First-principles data

| Formula | Space group | Functional | Result | experiment |
|---|---|---|---|---|
| Na₂AgPtO₄ | P2/m | DFT-r2SCAN | max. atomic-sphere spin moment ms 0.36 μB | - |
| MgTiO(BO₃) | Pmc2₁ | r2SCAN+U | max. atomic-sphere spin moment ms 0.69 μB; ΔE (lowest non-altermagnetic order minus lowest altermagnetic order) -21 meV per magnetic atom | - |
| U₂Ru₃Si₅ | C2/c | DFT-r2SCAN | max. atomic-sphere spin moment ms 2.12 μB; ΔE (lowest non-altermagnetic order minus lowest altermagnetic order) -15 meV per magnetic atom | - |
| CrTa₂O₅N | Cmmm | r2SCAN+U | max. atomic-sphere spin moment ms 2.45 μB | - |
| LuUO4 | R-3m | r2SCAN+U | max. atomic-sphere spin moment ms 0.86 μB | - |
| La4AsP2 | Cmcm | r2SCAN+rVV10 | max. atomic-sphere spin moment ms 0.09 μB | - |
| LaMoO4 | P4/nbm | r2SCAN+U | max. atomic-sphere spin moment ms 0.47 μB | - |
| EuGaGe | P6₃/mmc | DFT-r2SCAN | max. atomic-sphere spin moment ms 6.80 μB; ΔE (lowest non-altermagnetic order minus lowest altermagnetic order) -10 meV per magnetic atom | - |
| CoF2 | Pa-3 | r2SCAN+U | max. atomic-sphere spin moment ms 2.66 μB; mean spin splitting ⟨ΔEs⟩ of the filled bands (topmost 1 eV) 0.026 eV; average spin splitting within 1 eV above the conduction band minimum 0.006 eV; ΔE (lowest non-altermagnetic order minus lowest altermagnetic order) 0.1 meV per magnetic atom | CoF2 (P42/mnm): ordered moment 2.57 μB (for Co, at a low temperature) |
| GdMg₂Ag | Fm3̄m | DFT-r2SCAN | max. atomic-sphere spin moment ms 7.37 μB | - |
| MnPS₄ | P1̄ | r2SCAN+rVV10 | max. atomic-sphere spin moment ms 3.60 μB | - |
| K₂CoBr₄ | P2₁/m | r2SCAN+U+rVV10 | max. atomic-sphere spin moment ms 2.59 μB | - |
| K₂RuBr₆ | C2/m | r2SCAN+rVV10 | max. atomic-sphere spin moment ms 1.39 μB | - |
| MgTi2Si4O12 | P1 | r2SCAN+U | max. atomic-sphere spin moment ms 0.71 μB | - |
| Fe₂O(PO₄) | C2/c | r2SCAN+U | max. atomic-sphere spin moment ms 3.93 μB; mean spin splitting ⟨ΔEs⟩ of the filled bands (topmost 1 eV) 0.192 eV; average spin splitting within 1 eV above the conduction band minimum 0.23 eV; ΔE (lowest non-altermagnetic order minus lowest altermagnetic order) 27 meV per magnetic atom | Fe2O(PO4) (Pnma): ordered moment 4.22 μB (for Fe, the larger of two iron sites, at 12.1 K) |
| HfMnAl5 | P4/mmm | DFT-r2SCAN | max. atomic-sphere spin moment ms 2.33 μB | - |
| Zr₃CoGa | C2/m | DFT-r2SCAN | max. atomic-sphere spin moment ms 0.63 μB | - |
| Ti₄Ta₂Nb | P1̄ | DFT-r2SCAN | max. atomic-sphere spin moment ms 0.49 μB | - |
| CuZnAuF₆ | C2/c | DFT-r2SCAN | max. atomic-sphere spin moment ms 0.74 μB; ΔE (lowest non-altermagnetic order minus lowest altermagnetic order) -14 meV per magnetic atom | - |
| Zr₃Co | Cmcm | DFT-r2SCAN | max. atomic-sphere spin moment ms 0.86 μB | - |
| Zn₂TiWO₆ | R3 | r2SCAN+U | max. atomic-sphere spin moment ms 0.92 μB | - |
| La₁₂Fe₃In₂ | I4/mmm | DFT-r2SCAN | max. atomic-sphere spin moment ms 2.93 μB | - |
| Sc₅ZrCo₄ | P4/mmm | DFT-r2SCAN | max. atomic-sphere spin moment ms 1.23 μB | - |
| Cs₃Y₂NpTe₆ | C2/m | r2SCAN+rVV10 | max. atomic-sphere spin moment ms 3.85 μB | - |
| SrFeRhGe₂ | I4̄m2 | DFT-r2SCAN | max. atomic-sphere spin moment ms 2.65 μB | - |
| BaCm(CO₃)₂F | R3̄m | DFT-r2SCAN | max. atomic-sphere spin moment ms 6.40 μB | - |
| C₁₂H₁₂MnN₁₀O₂ | P2₁/c | r2SCAN+rVV10 | max. atomic-sphere spin moment ms 4.23 μB; mean spin splitting ⟨ΔEs⟩ of the filled bands (topmost 1 eV) 0.000 eV; average spin splitting within 1 eV above the conduction band minimum 0.013 eV; ΔE (lowest non-altermagnetic order minus lowest altermagnetic order) 0.0 meV per magnetic atom | - |
| LaMo₃(BO₃)₄ | R32 | r2SCAN+U | max. atomic-sphere spin moment ms 1.76 μB | - |
| MnRuP | Pnma | DFT-r2SCAN | max. atomic-sphere spin moment ms 3.76 μB; ΔE (lowest non-altermagnetic order minus lowest altermagnetic order) -98 meV per magnetic atom | - |
| Rb₂Gd₄Ag₄S₉ | C2/m | DFT-r2SCAN | max. atomic-sphere spin moment ms 6.97 μB | - |
| NbCoNiPt | Pmmm | DFT-r2SCAN | max. atomic-sphere spin moment ms 1.15 μB | - |
| Hf₃Mn₂Ga₄ | C2/m | DFT-r2SCAN | max. atomic-sphere spin moment ms 3.36 μB | - |